formula & symmetry & case & method & remark & volume [Å³ per atom] & observed \\
\hline
monoclinic C13H10BrNO & P2_1 & - & r2SCAN+rVV10 & - & 10.0 & - \\
rhombohedral boron monoselenide & R-3m & at p = 3 GPa & r2SCAN+D4 & - & 15.2 & - \\
tetragonal Ni3PdFeCu3 & P4mm & - & EAM (force field) & - & 11.9 & - \\
GdV0.625Al0.375O3 & Pnma & random-alloy phase & r2SCAN+U & - & 11.1 & - \\
orthorhombic barium cuprate & Cmcm & - & GGA-PBEsol & - & 15.8 & - \\
orthorhombic ordered SnSe0.75Te0.25 & Cmmm & under biaxial strain of -1.2% in the (010) plane & mBEEF & - & 27.8 & - \\
monoclinic Al5Ag3 & P2/m & - & r2SCAN+SOC & - & 16.4 & - \\
tetragonal CdAg5Ba & I-4m2 & - & r2SCAN meta-GGA & - & 21.8 & - \\
tetragonal Ni2FeMn3 & P4/mmm & under biaxial strain of +3% in the (110) plane & r2SCAN meta-GGA & - & 12.9 & - \\
trigonal SnIn2Pt2 & P-3m1 & - & PET-MAD-S 1.6 (machine-learned potential) & - & 20.6 & - \\
Ca2Ta2O7 & Fd-3m & - & r2SCAN meta-GGA & - & 12.9 & volume = 12.67 Å³/atom (diffraction) \\
tetragonal GaIn2Ru2 & P4/mbm & - & r2SCAN meta-GGA & - & 17.4 & - \\
monoclinic BeSrGeO4 & Cc & - & r2SCAN meta-GGA & - & 12.7 & - \\
ZnGa & R-3m & - & DFT-LDA & - & 15.5 & - \\
Ru6Al2GaB6 & C2/m & - & SevenNet-0 (machine-learned potential) & doubtful: it relaxed to a cell whose proportions differ from the given one's by over 8% & 10.6 & - \\
tetragonal AlSrBa2O & P4/mmm & - & r2SCAN+rVV10 & - & 30.7 & - \\